Computed values

AgZn2AlS4 (I-42m) | AFQMC on the volume (with the RPA's size correction) | auxiliary-field QMC bulk modulus B: 72.8 GPa | equilibrium volume V0 from auxiliary-field QMC: 20.39 Å^3/atom | auxiliary-field quantum Monte Carlo correction to the volume: 0.0 %
cubic K2LiAlF6 (Fm-3m) | AFQMC on the volume (with the RPA's size correction and r2SCAN's curve) | auxiliary-field QMC bulk modulus B: 60 GPa | equilibrium volume V0 from auxiliary-field QMC: 11.92 Å^3/atom [lab value: volume = 12.06 Å³/atom (diffraction)]
zinc pyroarsenate (Zn2As2O7) (C2/m) | AFQMC on the volume (with the RPA's size correction and r2SCAN's curve) | auxiliary-field QMC bulk modulus B: 116 GPa | equilibrium volume V0 from auxiliary-field QMC: 11.90 Å^3/atom [lab value: Zn2As2O7 (C2/c): volume = 12.13 Å³/atom (240 K, diffraction)]